Calculated properties

compound, space group, case, method, remark, result, experimental value
Pb₂FeTaO₆, #25, uniaxial strain ε = +1% along [001], HSE12s, not the ground state, highest spin magnetic moment among all atomic sites 4.321 μ_B, "unstrained Pb2FeTaO6 (alloy, R3m): ordered moment = 3.08 μB (for Fe, 10 K, neutron powder diffraction)"
Fe₂Cr₃O₁₂, #14, -, LDA+U, not the ground state; doubtful: the cell isn't fully relaxed, highest spin magnetic moment among all atomic sites 4.108 μ_B, -
YbMn₂Sb₂, #164, -, GGA-PBEsol, -, highest spin magnetic moment among all atomic sites 3.545 μ_B, "ordered moment = 3.6 μB (trigonal CaAl2Si2-type, for Mn, neutron diffraction)"
SbFeO₂F₂, #15, -, optPBE-vdW, -, highest spin magnetic moment among all atomic sites 3.956 μ_B, -
RbNiBr₃, #194, -, GGA-PBEsol, not the ground state, highest spin magnetic moment among all atomic sites 1.366 μ_B, -
Sr₂CoAuP₂, #187, -, PBEsol+SOC, doubtful, highest spin magnetic moment among all atomic sites 1.036 μ_B, -
NiSnF₆, #148, "uniaxial ε_[0001] = -3%, ε_⊥ = 0", GGA-PBEsol, -, highest spin magnetic moment among all atomic sites 1.685 μ_B; energy relative to the unstrained structure 3.224 meV/atom; uniaxial normal stress (compression negative) -2.648 GPa, -
In₈Al₁₅GeP₂₄, #146, -, SOGGA, doubtful, highest spin magnetic moment among all atomic sites 0.033 μ_B, -